Simulation summary

| Formula | Space group | System | Functional | Remark | Calculated energy band gap [eV] | lab value |
|---|---|---|---|---|---|---|
| CuFeCrO4 | P4122, tetragonal | - | hybrid DFT (HSE06) | - | 3.15 | - |
| YSnVS5 | C2/m, monoclinic | - | r²SCAN+rVV10 | - | 0.61 | - |
| BiNi2O4 | Fd-3m, cubic | - | hybrid DFT (HSE06) | - | 0.00 | - |
| Fr2NaGaCl5F | I4mm, tetragonal | +3.6% shear strain between [110] and [001] | hybrid DFT (HSE06) | - | 4.44 | - |
| Sr2RuTaO6 | Fm-3m | - | hybrid DFT (HSE06) | - | 0.24 | - |
| ZnMnGe2O6 | P21/c | - | hybrid DFT (HSE06) | - | 2.74 | - |
| LaSc2Ga2N5 | R-3m, rhombohedral | on the lattice of YSc2Ga2N5 | DFT (r2SCAN) | - | 0.54 | - |
| Ca3SeTe2 | P-3m1, trigonal | - | PBEsol+D3(BJ) | - | 1.47 | - |
| digallium pentatelluride | I4/m, tetragonal | +2.4% uniaxial strain along [001] | AM05 | - | 0.86 | Ga2Te5 (I4/m): smallest direct gap 1.36 eV (film, optical absorption corrected for scattering) |
| Ba2BiNbO6 | C2/m, monoclinic | - | DD-RSH-CAM | - | 3.74 | Ba2BiNbO6 (double perovskite, R-3): band gap 2.8 eV (film, 300 K, UV-vis-NIR absorption) |
| Li2NiO3 | C2/c, monoclinic | - | r²SCAN+U | - | 1.74 | - |
| ordered MgZn0.75Cd0.25LaIn | P-43m, cubic | - | DFT (r2SCAN) | - | 0.00 | - |
| ZnAl2GeN4 | I-42m, tetragonal | - | QSGW | - | 5.43 | - |
| Ag2BO2F | Cmcm, orthorhombic | - | hybrid DFT (HSE06) | - | 2.69 | - |
| Er2NCl3 | C2/m, monoclinic | - | hybrid DFT (HSE06) | 4f levels left out | 3.06 | - |
| Ca2ZnP2 | Cmc21, orthorhombic | - | hybrid DFT (HSE06) | - | 1.71 | - |
| TiO2-II | Pbcn | - | DFT (r2SCAN) | - | 3.01 | TiO2 (Pbcn): band gap 3.18 eV (powder, nanostructure, valence-loss EELS and UV-VIS diffuse reflectance) |
| RhCu4Al5 | - | (110) surface slab, about 9 Å thick ({310} on the underlying cubic axes) | hybrid DFT (HSE06) | - | 0.00 | - |
| Cu3Fe4(PO4)6 | P-1 | - | r²SCAN+U | - | 1.02 | - |
| Cs2HgSiSe4 | I-4, tetragonal | on the lattice of Cs2HgGeSe4 | DD-r²SCANH | - | 2.80 | - |
| magnesium sesquicarbide | Pnnm, orthorhombic | -3.6% biaxial strain in the (001) plane, other dimensions held | DFT (LDA) | - | 1.81 | - |
| Pt2NiAuAl6 | P3m1, trigonal | - | hybrid DFT (HSE06) | - | 0.00 | - |
| CsK2TaSe4 | Ama2, orthorhombic | - | r²SCAN+rVV10 | - | 2.51 | - |
| ordered CaZn0.5Cd0.5P | Cm, monoclinic | 1 + 1 superlattice | HSE12 | - | 1.59 | - |
| ordered MgGa1.5Al0.5O4 | R3m, rhombohedral | -2.25% biaxial strain in the (0001) plane | hybrid DFT (HSE06) | - | 5.18 | - |
| copper(II) hexafluoroantimonate | P-1, triclinic | - | hybrid DFT (HSE06) | - | 4.55 | - |
| MgCoTe3 | P-3, trigonal | - | r²SCAN+rVV10 | - | 0.00 | - |
| Al4Rh2O9 | C2/m, monoclinic | - | hybrid DFT (HSE06) | - | 3.62 | - |
| Zr2Ti2CN3 | R3m, rhombohedral | - | DFT (r2SCAN) | - | 0.00 | - |
| Pr3GeO5(PO4) | P21/c, monoclinic | - | hybrid DFT (HSE06) | 4f levels left out | 6.51 | - |
| LiEuIrH6 | F-43m, cubic | - | hybrid DFT (HSE06) | - | 1.62 | - |
| ordered LiIn0.5Al0.5Se0.5S1.5 | P1, triclinic | - | hybrid DFT (HSE06) | - | 3.77 | - |